DFT results

| Crystal | Space group | Case | Functional | Remark | Result | lab value |
|---|---|---|---|---|---|---|
| LiIrZn2 | Fm-3m | - | DFT (r2SCAN) | - | shear modulus of elasticity 45 GPa; Young's modulus 121 GPa | - |
| Nb3SbS6 | P63/mcm | - | DFT (r2SCAN) | - | net spin moment 0.00 Bohr magnetons per atom | - |
| Li3UN3 | P-31m | - | DFT-PBE | - | formation energy per atom -0.85 eV/atom | - |
| KNa5B6O12 | C2 | element: Na | a learned potential, harmonic, on a structure that the potential relaxed and DFT didn't | - | frequency of the softest zone-centre optic mode with a machine-learning interatomic potential (negative when imaginary) 25 cm⁻¹; maximum phonon frequency at Γ from a machine-learned interatomic potential (no NAC) 1591 cm⁻¹; lowest vibrational wavenumber among modes that double the unit cell (machine-learned force field, negative when imaginary) 52 cm⁻¹; MLIP minimum phonon frequency ω_min (negative if imaginary, otherwise 0) 0 cm⁻¹; MLIP maximum phonon frequency 1594 cm⁻¹; average vibrational frequency calculated with a machine-learned force field 527 cm⁻¹ | - |
| Zr5Si3N | P63/mcm | - | a learned potential, at 300 K with vibrations, on a structure that the potential relaxed and DFT didn't | - | mean atomic volume at room temperature from a machine-learned force field with lattice vibrations 16.79 A^3/atom | - |
| MgNiP | F-43m | - | DFT (r2SCAN) | - | electronic density of states near the Fermi level (within about 0.2 eV) 0.504 states/eV per atom; Fermi-surface average of vF 5.732 10⁵ m/s | - |
| NiUF6 | R-3 | - | r²SCAN+rVV10 | - | average volume per atom 14.0 A^3/atom | - |
| PbGaI5 | P4/n | - | DFT (r2SCAN) | - | average electron effective mass 0.56 m₀ | - |
| K2CaP4O12 | I-4 | - | DFT (r2SCAN) | - | theoretical density 2.64 g cm⁻³; formation energy with respect to competing phases 41 meV per atom; cohesive energy 5.24 eV/atom | - |
| Li2MgGe3 | P2/m | - | DFT (r2SCAN) | - | average volume per atom 16.8 A^3/atom | - |
| PdPb2 | Fm-3m | - | DFT (r2SCAN) | - | net spin moment 0.00 Bohr magnetons per atom | - |
| Zr2Ge | I4/mcm | - | isotropic Eliashberg theory in PBEsol | - | isotropic Eliashberg Tc 0.0 K | - |
| La2MgH2 | I4/mmm | - | r²SCAN+D3 | - | net spin moment 0.00 Bohr magnetons per atom | - |
| PdPtTe2 | R3m | - | r²SCAN+rVV10 | - | theoretical density 10.14 g cm⁻³; formation energy with respect to competing phases 77 meV per atom; cohesive energy 4.22 eV/atom; density of states at the Fermi energy 0.46 per eV per atom | - |
| cubic perovskite RbGeBr3 | - | - | r²SCAN+rVV10 | - | theoretical density 4.07 g cm⁻³; formation energy with respect to competing phases 26 meV per atom; cohesive energy 3.03 eV/atom | - |
| L12 TaRh3 | Pm-3m | - | DFT-PBEsol | - | electronic density of states near the Fermi level (within about 0.4 eV) 0.590 states/eV per atom; Hill-averaged shear modulus GH 172.5 GPa; Hill Young's modulus EH 432.8 GPa; elastic stiffness c11 463.9 GPa; elastic stiffness c12 209.4 GPa; elastic stiffness c44 211.4 GPa | - |
| BaInGeH | P3m1 | - | r²SCAN+rVV10 | - | theoretical density 5.60 g cm⁻³; formation energy with respect to competing phases 48 meV per atom; cohesive energy 3.36 eV/atom; density of states at the Fermi energy 0.03 per eV per atom | - |
| β-Sn | - | - | PBE+D3(BJ) | - | average volume per atom 27.7 A^3/atom | volume 27.05 Å³/atom (diffraction) |
| Nb3O7I | Ama2 | spin-unpolarized | r²SCAN+rVV10 | - | formation energy per atom -2.64 eV/atom | - |
| perovskite-type YRh3B | Pm-3m | - | PET-OMAD-S (machine-learned potential) | - | vL (polycrystal) 5.615 km/s; transverse acoustic velocity vT in polycrystalline form 2.980 km/s; Debye temperature derived from elastic moduli 409.0 K | - |
| LuCo4B | P6/mmm | - | DFT (r2SCAN) | - | theoretical density 9.75 g cm⁻³; formation energy with respect to competing phases 53 meV per atom; cohesive energy 5.14 eV/atom; density of states at the Fermi energy 0.98 per eV per atom | - |
| B1 LaP | - | - | DFT-PBEsol | doubtful | electronic density of states near the Fermi level (within about 0.2 eV) 0.114 states/eV per atom | - |
| Th3Si4 | P-4m2 | - | linear response in PBEsol | - | electron-phonon coupling constant 0.56 | - |
| ZrPtGe | F-43m | - | DFT-PBEsol | - | lowest optical phonon frequency at Γ (imaginary shown as negative) 177.8 cm⁻¹; average high-frequency dielectric constant 17.23; zero-frequency electronic refractive index (directional average) 4.151; birefringence n∥ − n⊥ relative to the optic axis 0.000 | - |
| PtTcF6 | C2/m | - | DFT (r2SCAN) | - | highest magnetic moment on any atom 1.60 Bohr magnetons; saturation magnetisation μ_0M_s 0.00 T; ferromagnetic stabilization energy relative to the lowest competing magnetic order -4 meV per magnetic atom | - |
| LiAg | R-3m | - | DFT-PBEsol | - | Debye temperature derived from elastic moduli 193.6 K | - |
| TiTaCu2 | P-6m2 | - | r²SCAN+SOC | - | electronic density of states near the Fermi level (within about 0.2 eV) 0.960 states/eV per atom; Fermi-surface average of vF 2.713 10⁵ m/s | - |
| NiAs-type TiS | - | - | PBEsol with the coupling to phonons | - | electronic specific heat coefficient γ 5.43 mJ/(mol K²) | - |
| Rb2TiTaTe6 | P-3m1 | - | DFT (r2SCAN) | - | theoretical density 5.53 g cm⁻³; cohesive energy 3.57 eV/atom; density of states at the Fermi energy 0.55 per eV per atom | - |
| Sc3InAl2N6 | C2 | - | DFT-PBEsol | - | calculated largest energy gap near the Fermi level 1.235 eV; calculated HOMO-LUMO energy gap ΔEHL 1.235 eV | - |
| anduoite (RuAs2) | - | +1% isotropic strain within the (001) plane | PET-MAD-S 1.6 (machine-learned potential) | - | lowest optical phonon frequency at Γ (imaginary shown as negative) 128.5 cm⁻¹; isotropic average of the lattice thermal conductivity tensor at room temperature 30.81 W m⁻¹ K⁻¹; orientation-averaged phonon thermal conductivity at room temperature for isotopically pure material 33.98 W m⁻¹ K⁻¹ | unstrained RuAs2 (Pnnm): thermal conductivity 16 W/(m K) (polycrystal, 295 K, laser flash) |
| zinc-blende ZnO | - | +0.75% isotropic strain within the (001) plane | DFT-PBEsol | - | average volume per atom 11.9 A^3/atom | unstrained ZnO (P63mc): volume 11.90 Å³/atom (298 K, diffraction) |